| Crystal | Symmetry | Case | experimental value | Theory | Remark | Result |
|---|---|---|---|---|---|---|
| ordered Ga₁.₂₅Al₀.₇₅NP | No. 160 | - | - | SevenNet-0 (machine-learned potential) | - | heat of formation -0.4 eV/atom |
| cubic NbN(100) grown on orthorhombic InI(010) | - | - | - | r2SCAN+rVV10 | this method failed a lab check: work of separation | work of separation (WoS) 0.62 J/m² |
| La₄Cu₂O | No. 139 | - | - | r2SCAN, for the best-conducting or the mean polarisation | above a zero of ε1 at 1.47 eV that is too damped to count | lowest plasmon energy for the most conductive or the average polarisation 8.03 eV |
| interface between a-Ti₀.₇Al₀.₃O₁.₃₅N₀.₃₄ and GaN | - | - | - | r2SCAN with hybrid band edges | a learned potential made the glass | valence band offset ΔEv (positive if lower in Ti₀.₇Al₀.₃O₁.₃₅N₀.₃₄) 0.05 eV |
| Li₂SnO₃ (lithium metastannate) | No. 36 | - | - | DFT-r2SCAN | - | direction-averaged hole mass mh (harmonic mean) 1.424 m0 |
| VNb₂W₃ | No. 123 | - | - | DFT-HSE06 | - | cell volume per atom 16 Å³/atom |
| ScTaGe | No. 129 | neutral Ta vacancy, Ta-rich growth conditions | - | DFT-r2SCAN | - | formation energy E_f 2.1 eV |
| Cs₄Pd | No. 139 | - | - | r2SCAN+rVV10 | - | cell volume per atom 81 Å³/atom |
| Pb₂VO(SeO₃)₃ | No. 14 | - | - | r2SCAN+U | - | hole mass 6° off the a-axis 3.5 m0; hole effective mass along the b axis 10 m0; m* of holes at 6° from the normal to (001) 20 m0 |
| ordered Rb₀.₂₅K₀.₂₅Na₀.₅I | No. 10 | - | - | DFT-HSE06 | - | theoretical band gap 4.8 eV |
| Li₄HfIrO₆ | No. 5 | - | - | DFT-r2SCAN | - | hull distance 42 meV per atom; E_coh per atom 5.31 eV/atom; density 7.23 g/cm^3; formation energy E_f calculated with spin–orbit coupling (SOC) -2.252 eV/atom; atomization energy per atom with SOC 5.23 eV/atom |
| cubic CdF₂(110)/rhombohedral GeTe(11-20) heterojunction | - | - | - | r2SCAN+rVV10 with HSE06 band edges | - | valence band offset ΔEv (positive if lower in GeTe) -4.85 eV; conduction band offset ΔEc (positive if lower in GeTe) -0.332 eV |
| D022 niobium trialuminide | No. 139 | under biaxial strain of -1% in the (110) plane | - | DFT (LDA) | - | cell volume per atom 15 Å³/atom |
| Pd₂AuSn₄ | No. 166 | - | - | DFT-r2SCAN | - | imaginary part of the interband dielectric function at 0.5 eV 66; imaginary part of the interband dielectric function at 0.75 eV 40; imaginary part of the interband dielectric function at 1 eV 38; imaginary part of the interband dielectric function at 1.25 eV 33; imaginary part of the interband dielectric function at 1.5 eV 26; imaginary part of the interband dielectric function at 2 eV 24 |
| SrPb₂Hf₂S₇ | No. 36 | S vacancy | - | the study of a defect in DD-RSH-CAM (with r2SCAN's lattice and size correction) | - | DD-RSH-CAM donor ionization energy 0.47 eV; depth of the deepest CTL from the closest band edge (DD-RSH-CAM functional) 0.47 eV |
| ScAlO3 perovskite | Pnma | - | a = 5.232, b = 7.205, c = 4.937 Å (283 K, diffraction, on the paper's own axes) | DFT (LDA) | - | lattice parameter along the a axis 5.179 Å; unit cell dimension b 7.122 Å; length of lattice vector c 4.869 Å |
| InGaP₂(110) covered by Ta | - | - | - | DFT-r2SCAN | - | interface energy per unit area -0.52 J/m² |
| (1 1 0)-oriented PtTi₅O₁₂ surface | No. 13 | - | - | PET-MAD, on structures that it relaxed and DFT didn't | on (110), with the saddle 1.72 eV below the gas | dissociative adsorption barrier of gas-phase H₂O (MLIP, on MLIP-relaxed structures) 0.00 eV |
| beta-Si3N4 | P63/m | vacancy of N next to interstitial H | - | DFT-r2SCAN | v_N–H_i(-4) may not be converged; at or just beyond a band edge in HSE06 | ε(3−/4−) − Ev 5.32 eV |
| ZnInGaSe₄ | No. 82 | at a temperature of 600 K | - | r2SCAN+rVV10 | - | single-grain lattice thermal conductivity κl (a axis, 100 nm grain) 2.1 W m-1 K-1; phonon thermal conductivity in the b direction inside one 100 nm grain 2.1 W m-1 K-1; lattice thermal conductivity along the c axis within a single 100 nm grain 1.8 W m-1 K-1 |
| CaRuO₄ | No. 88 | under biaxial strain of +1% in the (001) plane | - | r2SCAN+rVV10 | - | theoretical lowest direct band-gap energy E_dir 0.890 eV |
| MgZr2TaN4 | P2/m | - | - | DFT-r2SCAN | - | ⟨V_Bader⟩(Mg) 4.6 Å^3; ⟨V_Bader⟩(Zr) 11.1 Å^3; ⟨V_Bader⟩(Ta) 11.0 Å^3; ⟨V_Bader⟩(N) 12.9 Å^3 |
| C₂H₈FN₄O₄P | No. 9 | - | - | r2SCAN+rVV10 | doubtful | electron band mass 3.34 m0 |
| Al4SiGe3O14 | R-3m | - | - | MACE-MPA-0 (machine-learned potential) | - | lowest zone-center optical phonon frequency (negative if imaginary) -248.6 cm^-1 |
| ordered Cd₀.₂₅Zn₀.₇₅O | No. 160 | -2.4% equibiaxial strain in (11-20), other strain components zero | - | DFT-HSE06 | doubtful: two programs disagree under PBEsol | strain energy Es 14.63 meV per atom |
| CdIn₂GeAs₄ | No. 121 | Cd vacancy, Δμ at the growth limit of lowest defect ΔHf | - | r2SCAN+rVV10 with HSE06 band edges | further charges may be stable | formation energy E_f of the defect with charge +2 for a Fermi level at the top of the valence band 2.35 eV; formation energy E_f of the defect with charge 0 for a Fermi level at the top of the valence band 2.32 eV; formation energy E_f of the defect with charge -1 for a Fermi level at the top of the valence band 2.34 eV; formation energy E_f of the defect with charge -2 for a Fermi level at the top of the valence band 2.43 eV |
| LaRhS3 | Pnma | - | - | r2SCAN+rVV10 | - | heat of formation -1.6 eV/atom |
| tetragonal ZrS(001)/cubic Dy₂O₃(110) interface | - | - | - | r2SCAN+rVV10 with HSE06 band edges | this method failed a lab check: a barrier's change between two metals on one substrate; 4f levels left out | electron Schottky barrier 1.38 eV; hole Schottky barrier 4.12 eV |
| CsHF | No. 12 | at 4.5 GPa | - | DFT-r2SCAN | doubtful: two programs disagree under PBEsol | minimum first-shell coordination distance d_min of H 0.757 Å; maximum first-shell bond length around hydrogen 0.757 Å |
| Mn₀.₀₆₇Al₀.₉₃₃Sb | No. 216 | substitutionally disordered alloy | - | r2SCAN+rVV10 | - | alloy formation energy relative to the end members 8.7 meV per atom; regular solution parameter Ω 0.279 eV per shared site; net magnetic spin moment μ_spin 0.13 μB per atom; density 4.28 g/cm^3; deviation from Vegard's law, (V − V_Vegard)/V_Vegard 0.1 % |
| Zn₂Ga₂O₅ | No. 160 | - | - | DFT-HSE06 | - | theoretical min. direct gap 3.00 eV |
| Y6CrGe2S14 | P1 | - | - | DFT-r2SCAN | - | C24 -0.2 GPa; C25 3.0 GPa; C26 -1.9 GPa; C34 0.4 GPa; C35 -1.9 GPa; C36 1.0 GPa |